1. Ni2TeS3 in R-3m: r2SCAN+rVV10, Reuss's bound at 300 K Reuss bulk modulus at 300 K by r2SCAN 58.6 GPa
2. delafossite AlCuO2 in R-3m: r2SCAN, Reuss's bound at 300 K Reuss bulk modulus at 300 K by r2SCAN 173.9 GPa [expt.: bulk modulus = 200 GPa (high-pressure X-ray diffraction)]
3. L12 Ni3Si: r2SCAN, Reuss's bound at 300 K Reuss bulk modulus at 300 K by r2SCAN 228.2 GPa
4. ZrBa2F8 in Pnma: r2SCAN, Reuss's bound at 300 K Reuss bulk modulus at 300 K by r2SCAN 45.7 GPa